DFT results

* trigonal Hg1 S1 Sn1 (P3m1): r2SCAN+rVV10 computed least direct gap 1.38 eV, computed band gap with spin-orbit coupling 0.39 eV
* Sr2Mn3(HPO4)2(PO4)2 (P21/c), (100) surface, ending in O over Sr: r2SCAN+U moment within spheres of topmost atoms (Mn) 4.14 μB
* BiCuPtS3 (P212121), Pb on Bi's site: r2SCAN with HSE06 band edges transition level above valence band (0/-1) 0.01 eV, transition level below conduction band (0/-1) 1.26 eV
* Mn3Co3Ga2 (Pmmm): r2SCAN bulk modulus 103 GPa
* orthorhombic Cu2 La3 Rh2 Si4 (Immm): r2SCAN electrons per atom (filled shells, Cu 3d) 9.7, band centre from the Fermi level (filled shells, Cu 3d) -3.46 eV, electrons per atom (filled shells, Si 3p) 3.0, band centre from the Fermi level (filled shells, Si 3p) -2.85 eV
* tetragonal Au1 H2 Y1 (P4/nmm): PBEsol formation energy -0.6 eV/atom
* trigonal S1 Se1 Sn1 (P-3m1): rVV10 lowest optical phonon at the zone centre (negative if imaginary) 27.26 cm⁻¹
* orthorhombic Cd5 Li1 Pd2 (Cmmm): PET-OMat-S (machine-learned potential) lowest optical phonon at the zone centre (negative if imaginary) 45.61 cm⁻¹
* orthorhombic Mo1 Nb2 W2 (Fmm2), (110) face, d_slab = 6.5 Å: r2SCAN+SOC density of states within about 0.2 eV of the Fermi level 0.973 states/eV per atom
* monoclinic Ba1 O8 P2 Sn1 (C2/m), neutral v_P center, at the P-rich extreme: r2SCAN unrelaxed formation energy 16.69 eV, change of net moment 1 μB
* IrRhNi2 (I-4m2), (100) surface, 5.4 Å film: HSE06 (remark: doubtful: it includes the strain energy of another functional's geometry) surface energy 2.7 J/m2
* GaF3 (10-14) (R-3c)/AlInAs2 (112) (P-4m2) [zincblende (110)] interface: r2SCAN+rVV10 with HSE06 band edges valence offset (film less substrate) -5.93 eV, conduction offset (film less substrate) 0.433 eV
* chalcopyrite AGS (I-42d): HSE06 volume 22 Å³/atom [measured: volume 21.15 Å³/atom (diffraction)]
* trigonal Li2 P2 Th1 (P-3m1): r2SCAN r2SCAN gap without the coupling 1.55 eV
* Na2UO2(BO3) (Cmcm): r2SCAN+U rms displacement at 298 K (B, a) 0.117 Å, rms displacement at 298 K (B, b) 0.066 Å, rms displacement at 298 K (B, c) 0.066 Å, rms displacement at 298 K (O, a) 0.144 Å, rms displacement at 298 K (O, b) 0.102 Å, rms displacement at 298 K (O, c) 0.104 Å
* Cs16SeF15 (Fm-3m): r2SCAN formation energy -2.6 eV/atom
* hexagonal B2 Pa1 (P6/mmm): r2SCAN shear modulus 203 GPa, Young's modulus 455 GPa
* hexagonal Hf2 N1 Sb1 (P63/mmc), (0001) face: r2SCAN work function 5.2 eV
* monoclinic Cu2 Pd2 Pt3 (C2/m): r2SCAN mean Bader basin volume (Pd) 14.9 Å³, mean Bader basin volume (Pt) 16.1 Å³, mean Bader basin volume (Cu) 10.7 Å³
* orthorhombic Cs2 Ni3 S4 (Fmmm): r2SCAN field gradient Vzz (Cs) -5.49 ×10²¹ V/m², field gradient's asymmetry (Cs) 0.51, quadrupole coupling size (Cs) 0.455 MHz, highest NQR line (Cs) 0.095 MHz, field gradient Vzz (S) -1.97 ×10²¹ V/m², field gradient's asymmetry (S) 0.19
* monoclinic Eu2 La1 O6 Ta1 (C2/m): r2SCAN shifted to the HSE06 gap computed onset above band gap 0.07 eV, onset of direct absorption at 10 per μm 2.68 eV, direct absorption at 589 nm 1.7 per μm, efficiency of an ideal solar cell 0.5 μm thick by direct absorption 20.4 %
* orthorhombic Ba2 F2 S3 Sn1 (Pnma), absolute temperature 300 K: r2SCAN lattice thermal conductivity 2.5 W/(m K), isotopically pure lattice thermal conductivity 2.5 W/(m K), lattice thermal conductivity in 100 nm grains 1.6 W/(m K), lattice thermal diffusivity 1.5 mm²/s, isochoric heat capacity 1.60 MJ/(m³ K), heat capacity weighted anharmonic linewidth percent of frequency 2.1
* orthorhombic aluminium molybdate (Pbcn), C_O center, Wyckoff 8d, x = 0.02, y = 0.18, z = 0.42: r2SCAN with HSE06 band edges (remark: further charges may be stable) emission width at 300 K (electron capture at charge +2) 0.70 eV
* monoclinic discandium trisulfide (C2/m), S_i center, growth conditions giving the lowest defect formation energy: r2SCAN with HSE06 band edges formation energy with Fermi level at valence band top (charge +2) 0.85 eV, formation energy with Fermi level at valence band top (charge +1) 1.01 eV, formation energy with Fermi level at valence band top (charge 0) 1.30 eV
* tetragonal Al1 Sb5 Ti10 (I422), 121Sb Mössbauer effect: r2SCAN mean isomer shift against InSb 2.33 mm/s
* orthorhombic Mn1 O6 Pt3 (Cmmm), (100) face, terminated by a half layer of Pt over 2 O, from the bulk band edges: HSE06 surface electron affinity 4.6 eV
* orthorhombic antimony(III) selenide (Pnma), Sb_i center, growth conditions giving the lowest defect formation energy: r2SCAN+rVV10 with HSE06 band edges (remark: further charges may be stable; The perfect crystal gains by a distortion that a defect or a carrier set off in another calculation, so it is probably unstable at 0 K, and these numbers are for the undistorted form) formation energy with Fermi level in mid gap 1.20 eV
* orthorhombic Mg1 Sn6 Sr1 (Amm2): r2SCAN field gradient Vzz (Sr) 1.99 ×10²¹ V/m², field gradient's asymmetry (Sr) 0.33, quadrupole coupling size (Sr) 14.6 MHz, highest NQR line (Sr) 2.42 MHz, field gradient Vzz (Mg) 0.51 ×10²¹ V/m², field gradient's asymmetry (Mg) 0.94
* orthorhombic Ba5 Sr1 (Cmmm): r2SCAN states at the Fermi level 0.97 per eV per atom
* triclinic Ge1 H2 K3 N1 O3 (P-1): r2SCAN shifted to the HSE06 gap refractive index at long wavelengths 1.62, electronic permittivity 2.64, refractive index at 589 nm 1.64, birefringence at long wavelengths 0.012, birefringence at 589 nm 0.014, Abbe number 46
* orthorhombic Mo2 P1 Sb1 (Pmn21): PET-MAD-S 1.6 (machine-learned potential) (remark: without LO-TO splitting) highest zone-center phonon 377 cm-1
* orthorhombic Al5 Ga1 (Cmmm): r2SCAN density 3.525 g/cm³, mean distance to the nearest neighbour 2.802 Å, lattice constant a 4.064 Å, lattice constant b 12.06 Å, lattice constant c 3.933 Å, mean distance from the Ga site to its 12 nearest neighbours 2.840 Å